Calculated properties

Crystal & Symmetry & Theory & Remark & Result & experiment \\
\hline
Ca3SbN & Pm-3m & the RPA on formation and cohesion (on PBEsol's orbitals) & - & compound formation energy from RPA total energies -1.18 eV/atom; RPA atomization energy per atom 3.59 eV/atom & - \\
rock-salt scandium monoarsenide & - & the RPA on formation and cohesion (on PBEsol's orbitals) & from grey As & compound formation energy from RPA total energies -1.47 eV/atom & formation enthalpy -268 kJ/mol (298 K, thermochemical tables) \\
Ca$_2$ZnN$_2$ & I4/mmm & the RPA on formation and cohesion (on PBE's orbitals) & - & compound formation energy from RPA total energies -0.75 eV/atom; RPA atomization energy per atom 3.50 eV/atom & formation enthalpy -379 kJ/mol, or -0.785 eV/atom (298 K, calorimetry) \\
breithauptite (nickel monoantimonide) & P6$_3$/mmc & the RPA on formation and cohesion (on PBEsol's orbitals) & - & compound formation energy from RPA total energies -0.30 eV/atom & formation enthalpy -66.2 kJ/mol (NiAs type, 298 K) \\